crystal, symmetry, theory, result, experiment
geikielite (TiMgO3), "R-3, No. 148", DFT-r2SCAN, mean linear thermal expansion coefficient at 300 K 7.555 10⁻⁶/K; mean Grüneisen parameter at 300 K 1.393; heat capacity at constant pressure at 300 K 91.45 J/(mol K); entropy at 298.15 K 72.05 J/(mol K), "linear thermal expansion coefficient = 9.2 10⁻⁶/K (313 to 673 K, commercial dielectric ceramic grade), heat capacity = 91.9 J/(mol K) (298 K), standard entropy = 74.65 J/(mol K) (298.15 K, adiabatic calorimetry)"
beta-LuBO3, -, PET-OMAD-S (machine-learned potential), mean linear thermal expansion coefficient at 300 K 11.27 10⁻⁶/K; mean Grüneisen parameter at 300 K 1.449; heat capacity at constant pressure at 300 K 88.50 J/(mol K); entropy at 298.15 K 109.90 J/(mol K), "linear thermal expansion coefficient = -0.33 10⁻⁶/K (in the basal plane, 293 K, high-temperature powder XRD)"
SnTi3O8, "C222, No. 21", PET-OMAD-S (machine-learned potential), mean linear thermal expansion coefficient at 300 K 3.632 10⁻⁶/K; mean Grüneisen parameter at 300 K 0.716; heat capacity at constant pressure at 300 K 226.3 J/(mol K); entropy at 298.15 K 216.7 J/(mol K), -
3C-SiC, F-43m, DFT-r2SCAN, mean linear thermal expansion coefficient at 300 K 2.341 10⁻⁶/K; mean Grüneisen parameter at 300 K 0.747; heat capacity at constant pressure at 300 K 26.62 J/(mol K); entropy at 298.15 K 16.070 J/(mol K), "linear thermal expansion coefficient = 4.5 10⁻⁶/K (β), heat capacity = 27.6 J/(mol K) (β, 298 K, whisker), standard entropy = 16.61 J/(mol K) (β, cubic, 298 K); SiC (phase not stated): Grüneisen parameter = 0.76 (high-temperature value, thermal expansion)"
wurtzite AlN, -, DFT-PBEsol, mean linear thermal expansion coefficient at 300 K 2.929 10⁻⁶/K; mean Grüneisen parameter at 300 K 0.732; heat capacity at constant pressure at 300 K 30.60 J/(mol K); entropy at 298.15 K 20.82 J/(mol K), "linear thermal expansion coefficient = 5.7 10⁻⁶/K (hexagonal), heat capacity = 30.6 J/(mol K) (ceramic), standard entropy = 20.2 J/(mol K) (single crystal, 298 K)"
CsCl-type ZnSc, -, PET-OMAD-S (machine-learned potential), mean linear thermal expansion coefficient at 300 K 13.37 10⁻⁶/K; mean Grüneisen parameter at 300 K 1.367; heat capacity at constant pressure at 300 K 48.30 J/(mol K); entropy at 298.15 K 70.74 J/(mol K), -
V2CdCaO7, "C2, No. 5", DFT-r2SCAN, mean linear thermal expansion coefficient at 300 K 2.939 10⁻⁶/K; mean Grüneisen parameter at 300 K 0.342; heat capacity at constant pressure at 300 K 206.1 J/(mol K); entropy at 298.15 K 236.4 J/(mol K), -
ZnGeO3 ilmenite, -, DFT-PBEsol, mean linear thermal expansion coefficient at 300 K 8.425 10⁻⁶/K; mean Grüneisen parameter at 300 K 1.467; heat capacity at constant pressure at 300 K 94.70 J/(mol K); entropy at 298.15 K 89.10 J/(mol K), -
MgGeP2, I-42d, DFT-r2SCAN, mean linear thermal expansion coefficient at 300 K 4.075 10⁻⁶/K; mean Grüneisen parameter at 300 K 0.536; heat capacity at constant pressure at 300 K 86.76 J/(mol K); entropy at 298.15 K 100.52 J/(mol K), -
SnSiO4, "C2221, No. 20", PET-OMAD-S (machine-learned potential), mean linear thermal expansion coefficient at 300 K 14.03 10⁻⁶/K; mean Grüneisen parameter at 300 K 0.215; heat capacity at constant pressure at 300 K 103.32 J/(mol K); entropy at 298.15 K 122.64 J/(mol K), -
YTiB4, Pmmm, PET-OMAD-S (machine-learned potential), mean linear thermal expansion coefficient at 300 K 5.167 10⁻⁶/K; mean Grüneisen parameter at 300 K 1.154; heat capacity at constant pressure at 300 K 99.00 J/(mol K); entropy at 298.15 K 74.10 J/(mol K), -
CrCaO4, "I41/amd, No. 141", PET-OMAD-S (machine-learned potential), mean linear thermal expansion coefficient at 300 K 8.864 10⁻⁶/K; thermal expansion coefficient across the c axis at 300 K 4.975 10⁻⁶/K; thermal expansion coefficient along the c axis at 300 K 16.64 10⁻⁶/K; mean Grüneisen parameter at 300 K 0.862; heat capacity at constant pressure at 300 K 111.54 J/(mol K); entropy at 298.15 K 122.58 J/(mol K), "linear thermal expansion coefficient = 20.6 10⁻⁶/K (powder, along c, 298 to 848 K, variable-temperature X-ray diffraction), standard entropy = 134 J/(mol K) (298.15 K)"
Nb6IrPt, Pm-3, PET-OMAD-S (machine-learned potential), mean linear thermal expansion coefficient at 300 K 6.845 10⁻⁶/K; mean Grüneisen parameter at 300 K 1.755; heat capacity at constant pressure at 300 K 193.68 J/(mol K); entropy at 298.15 K 291.60 J/(mol K), -
B1 YAs, -, PET-OMAD-S (machine-learned potential), mean linear thermal expansion coefficient at 300 K 8.439 10⁻⁶/K; mean Grüneisen parameter at 300 K 1.286; heat capacity at constant pressure at 300 K 48.04 J/(mol K); entropy at 298.15 K 68.72 J/(mol K), -
zircon-type LuPO4, I41/amd, DFT-r2SCAN, mean linear thermal expansion coefficient at 300 K 4.490 10⁻⁶/K; thermal expansion coefficient across the c axis at 300 K 4.222 10⁻⁶/K; thermal expansion coefficient along the c axis at 300 K 5.028 10⁻⁶/K; mean Grüneisen parameter at 300 K 0.906; heat capacity at constant pressure at 300 K 99.12 J/(mol K); entropy at 298.15 K 96.00 J/(mol K), "linear thermal expansion coefficient = 6.44 10⁻⁶/K (zircon, 298 to 1273 K, average over axes, high-temperature XRD), linear thermal expansion coefficient = 6 10⁻⁶/K (in the basal plane, 298 to 1273 K, high-temperature powder XRD), linear thermal expansion coefficient = 7.25 10⁻⁶/K (zircon, along c, 298 to 1273 K, high-temperature XRD), heat capacity = 99.72 J/(mol K) (298.15 K, fit to adiabatic and drop calorimetry), standard entropy = 99.72 J/(mol K) (298.15 K, adiabatic calorimetry)"
BiIn4N3, "P-43m, No. 215", DFT-r2SCAN, mean linear thermal expansion coefficient at 300 K 5.873 10⁻⁶/K; mean Grüneisen parameter at 300 K 0.870; heat capacity at constant pressure at 300 K 179.52 J/(mol K); entropy at 298.15 K 261.12 J/(mol K), -
w-BAs, -, PET-OMAD-S (machine-learned potential), mean linear thermal expansion coefficient at 300 K 1.106 10⁻⁶/K; mean Grüneisen parameter at 300 K 0.216; heat capacity at constant pressure at 300 K 34.78 J/(mol K); entropy at 298.15 K 33.66 J/(mol K), "BAs (F-43m): heat capacity = 34.98 J/(mol K) (300 K, handbook value), standard entropy = 31.5 J/(mol K) (298 K); BAs (cubic, F-43m): Grüneisen parameter = 0.82; BAs (zinc blende, F-43m): linear thermal expansion coefficient = 4.2 10⁻⁶/K (300 to 773 K, powder XRD)"
Ta2AsP3, P1, PET-OMAD-S (machine-learned potential), mean linear thermal expansion coefficient at 300 K 5.885 10⁻⁶/K; mean Grüneisen parameter at 300 K 1.177; heat capacity at constant pressure at 300 K 133.80 J/(mol K); entropy at 298.15 K 152.46 J/(mol K), -
α-Ti, P63/mmc, DFT-r2SCAN, mean linear thermal expansion coefficient at 300 K 7.153 10⁻⁶/K; mean Grüneisen parameter at 300 K 1.098; heat capacity at constant pressure at 300 K 24.09 J/(mol K); entropy at 298.15 K 30.62 J/(mol K), "linear thermal expansion coefficient = 8.6 10⁻⁶/K (mean value), Grüneisen parameter = 1.09, heat capacity = 25.02 J/(mol K) (α, 298 K), standard entropy = 30.63 J/(mol K) (α, 298 K)"
AlAg2BSe4, "I-4, No. 82", DFT-r2SCAN, mean linear thermal expansion coefficient at 300 K 7.371 10⁻⁶/K; mean Grüneisen parameter at 300 K 0.892; heat capacity at constant pressure at 300 K 179.84 J/(mol K); entropy at 298.15 K 280.56 J/(mol K), -
Au, Fm-3m, PET-OMAD-S (machine-learned potential), mean linear thermal expansion coefficient at 300 K 16.82 10⁻⁶/K; mean Grüneisen parameter at 300 K 3.373; heat capacity at constant pressure at 300 K 25.78 J/(mol K); entropy at 298.15 K 48.52 J/(mol K), "linear thermal expansion coefficient = 14.2 10⁻⁶/K (annealed), Grüneisen parameter = 3.03 (293 K, from expansion), heat capacity = 6.22 cal/(mol K) (273 to 373 K, mean over 0-100 C), standard entropy = 47.4 J/(mol K) (298.15 K, evaluated compilation)"
Cd3CaF8, "Pm-3m, No. 221", DFT-r2SCAN, mean linear thermal expansion coefficient at 300 K 15.93 10⁻⁶/K; mean Grüneisen parameter at 300 K 1.868; heat capacity at constant pressure at 300 K 272.5 J/(mol K); entropy at 298.15 K 307.7 J/(mol K), -
Rh2InCu3O6, "C2/m, No. 12", DFT-PBEsol, mean linear thermal expansion coefficient at 300 K 3.821 10⁻⁶/K; mean Grüneisen parameter at 300 K 0.673; heat capacity at constant pressure at 300 K 230.5 J/(mol K); entropy at 298.15 K 256.8 J/(mol K), -
CdCaF4, "P4/mmm, No. 123", DFT-r2SCAN, mean linear thermal expansion coefficient at 300 K 16.05 10⁻⁶/K; mean Grüneisen parameter at 300 K 1.796; heat capacity at constant pressure at 300 K 135.30 J/(mol K); entropy at 298.15 K 147.00 J/(mol K), -